1. HoBi2O4Br (P4/mmm), at 300 K: r²SCAN κ_L along a 9.5 W/(m K), b-direction phonon thermal conductivity k_ph 9.5 W/(m K), κ_L along c 1.4 W/(m K)
2. BaP3 (No. 14), calculated at 600 K: r2SCAN+rVV10 lattice thermal conductivity 0.96 W/(m K), lattice contribution to thermal conductivity in the isotopically pure limit 0.96 W/(m K), κ_L at 100 nm grain size 0.81 W/(m K), lattice thermal diffusivity α_L 0.60 mm²/s, volumetric specific heat at constant volume 1.61 MJ/(m³ K), anharmonic linewidth/frequency (heat-capacity-weighted, %) 4.4
3. GeSeS (No. 25), calculated at 300 K: r2SCAN+rVV10 κ_L along a 30 W/(m K), b-direction phonon thermal conductivity k_ph 22 W/(m K), κ_L along c 1.1 W/(m K)
4. HgCd2Se2S (Cmc21), at 300 K: r2SCAN+rVV10 lattice thermal conductivity 0.96 W/(m K), lattice contribution to thermal conductivity in the isotopically pure limit 0.96 W/(m K), κ_L at 100 nm grain size 0.71 W/(m K), lattice thermal diffusivity α_L 0.67 mm²/s, volumetric specific heat at constant volume 1.44 MJ/(m³ K), anharmonic linewidth/frequency (heat-capacity-weighted, %) 3.7
5. ordered Mg0.2Cd0.8Se (No. 82), calculated at 300 K: r2SCAN+rVV10 κ_L along a 4.5 W/(m K), b-direction phonon thermal conductivity k_ph 4.5 W/(m K), κ_L along c 3.8 W/(m K)
6. cadmium diphosphide (No. 98), calculated at 300 K: r²SCAN κ_L along a 4.3 W/(m K), b-direction phonon thermal conductivity k_ph 4.3 W/(m K), κ_L along c 7.0 W/(m K); vs experimental value: CdP2 (P43212): thermal conductivity = 15 W/(m K) (single crystal, 300 K)
7. GaSiAsSe (No. 156), calculated at 600 K: r2SCAN+rVV10 κ_L along a 17 W/(m K), b-direction phonon thermal conductivity k_ph 17 W/(m K), κ_L along c 1.1 W/(m K)
8. SnV3O8 (No. 1), calculated at 300 K: r2SCAN+U κ_L along a 11 W/(m K), b-direction phonon thermal conductivity k_ph 11 W/(m K), κ_L along c 8.5 W/(m K)
9. Ba2ZnSe3 (No. 62), calculated at 600 K: r2SCAN+rVV10 lattice thermal conductivity 0.83 W/(m K), lattice contribution to thermal conductivity in the isotopically pure limit 0.84 W/(m K), κ_L at 100 nm grain size 0.74 W/(m K), lattice thermal diffusivity α_L 0.59 mm²/s, volumetric specific heat at constant volume 1.40 MJ/(m³ K), anharmonic linewidth/frequency (heat-capacity-weighted, %) 4.2
10. CuGaTeSe (No. 24), calculated at 300 K: r2SCAN+rVV10 lattice thermal conductivity 7.8 W/(m K), lattice contribution to thermal conductivity in the isotopically pure limit 7.9 W/(m K), κ_L at 100 nm grain size 3.5 W/(m K), lattice thermal diffusivity α_L 4.7 mm²/s, volumetric specific heat at constant volume 1.64 MJ/(m³ K), anharmonic linewidth/frequency (heat-capacity-weighted, %) 1.6
11. lead dioxide (No. 62), calculated at 600 K: r²SCAN lattice thermal conductivity 2.8 W/(m K), lattice contribution to thermal conductivity in the isotopically pure limit 2.8 W/(m K), κ_L at 100 nm grain size 2.4 W/(m K), lattice thermal diffusivity α_L 0.96 mm²/s, volumetric specific heat at constant volume 2.94 MJ/(m³ K), anharmonic linewidth/frequency (heat-capacity-weighted, %) 7.5
12. wurtzite GaAs (P63mc), at 300 K: r²SCAN κ_L along a 39 W/(m K), b-direction phonon thermal conductivity k_ph 39 W/(m K), κ_L along c 37 W/(m K); vs experimental value: GaAs (F-43m): thermal conductivity = 46 W/(m K) (typical value), thermal conductivity = 0.455 W/(cm K) (300 K, lattice part)
13. Cu3NbSeS3 (No. 160), calculated at 300 K: r²SCAN lattice thermal conductivity 4.7 W/(m K), lattice contribution to thermal conductivity in the isotopically pure limit 4.8 W/(m K), κ_L at 100 nm grain size 2.6 W/(m K), lattice thermal diffusivity α_L 2.6 mm²/s, volumetric specific heat at constant volume 1.79 MJ/(m³ K), anharmonic linewidth/frequency (heat-capacity-weighted, %) 2.3
14. BaLu2O4 (No. 63), calculated at 600 K: r²SCAN lattice thermal conductivity 3.6 W/(m K), lattice contribution to thermal conductivity in the isotopically pure limit 3.6 W/(m K), κ_L at 100 nm grain size 2.9 W/(m K), lattice thermal diffusivity α_L 1.4 mm²/s, volumetric specific heat at constant volume 2.64 MJ/(m³ K), anharmonic linewidth/frequency (heat-capacity-weighted, %) 5.3
15. neodymium oxyhydride (No. 129), calculated at 600 K: r²SCAN κ_L along a 6.4 W/(m K), b-direction phonon thermal conductivity k_ph 6.4 W/(m K), κ_L along c 5.5 W/(m K)
16. BiPtScO6 (No. 102), calculated at 600 K: r²SCAN lattice thermal conductivity 6.0 W/(m K), lattice contribution to thermal conductivity in the isotopically pure limit 6.0 W/(m K), κ_L at 100 nm grain size 4.2 W/(m K), lattice thermal diffusivity α_L 1.9 mm²/s, volumetric specific heat at constant volume 3.13 MJ/(m³ K), anharmonic linewidth/frequency (heat-capacity-weighted, %) 2.9
17. Pd21Ge8 (No. 88), calculated at 300 K: r²SCAN (remark: metallic, and in good metals electrons carry most of the heat; the lattice part leaves out scattering by electrons, so may be too high) lattice thermal conductivity 0.84 W/(m K), lattice contribution to thermal conductivity in the isotopically pure limit 0.84 W/(m K), κ_L at 100 nm grain size 0.80 W/(m K), lattice thermal diffusivity α_L 0.32 mm²/s, volumetric specific heat at constant volume 2.65 MJ/(m³ K), anharmonic linewidth/frequency (heat-capacity-weighted, %) 5.7
18. GdMoO4F (No. 14), calculated at 300 K: r²SCAN lattice thermal conductivity 2.1 W/(m K), lattice contribution to thermal conductivity in the isotopically pure limit 2.1 W/(m K), κ_L at 100 nm grain size 1.7 W/(m K), lattice thermal diffusivity α_L 0.94 mm²/s, volumetric specific heat at constant volume 2.22 MJ/(m³ K), anharmonic linewidth/frequency (heat-capacity-weighted, %) 3.4
19. PtIn6Ga2O8 (No. 225), calculated at 300 K: r²SCAN lattice thermal conductivity 12 W/(m K), lattice contribution to thermal conductivity in the isotopically pure limit 12 W/(m K), κ_L at 100 nm grain size 5.1 W/(m K), lattice thermal diffusivity α_L 4.9 mm²/s, volumetric specific heat at constant volume 2.34 MJ/(m³ K), anharmonic linewidth/frequency (heat-capacity-weighted, %) 2.1
20. NiGaCr4Se8 (No. 216), calculated at 600 K: r²SCAN lattice thermal conductivity 4.8 W/(m K), lattice contribution to thermal conductivity in the isotopically pure limit 4.9 W/(m K), κ_L at 100 nm grain size 3.1 W/(m K), lattice thermal diffusivity α_L 2.4 mm²/s, volumetric specific heat at constant volume 2.00 MJ/(m³ K), anharmonic linewidth/frequency (heat-capacity-weighted, %) 1.5
21. holmium aluminate perovskite, calculated at 600 K: r²SCAN lattice thermal conductivity 5.4 W/(m K), lattice contribution to thermal conductivity in the isotopically pure limit 5.5 W/(m K), κ_L at 100 nm grain size 4.1 W/(m K), lattice thermal diffusivity α_L 1.4 mm²/s, volumetric specific heat at constant volume 3.76 MJ/(m³ K), anharmonic linewidth/frequency (heat-capacity-weighted, %) 3.3
22. BeBr2 (Ibam), at 600 K: r2SCAN+rVV10 lattice thermal conductivity 1.2 W/(m K), lattice contribution to thermal conductivity in the isotopically pure limit 1.2 W/(m K), κ_L at 100 nm grain size 1.1 W/(m K), lattice thermal diffusivity α_L 0.80 mm²/s, volumetric specific heat at constant volume 1.52 MJ/(m³ K), anharmonic linewidth/frequency (heat-capacity-weighted, %) 7.1
23. Y3GaS6 (No. 36), calculated at 300 K: r²SCAN κ_L along a 3.7 W/(m K), b-direction phonon thermal conductivity k_ph 2.7 W/(m K), κ_L along c 4.0 W/(m K)
24. AgCdGaTe3 (No. 8), calculated at 300 K: r2SCAN+rVV10 lattice thermal conductivity 1.7 W/(m K), lattice contribution to thermal conductivity in the isotopically pure limit 1.7 W/(m K), κ_L at 100 nm grain size 1.0 W/(m K), lattice thermal diffusivity α_L 1.3 mm²/s, volumetric specific heat at constant volume 1.27 MJ/(m³ K), anharmonic linewidth/frequency (heat-capacity-weighted, %) 3.4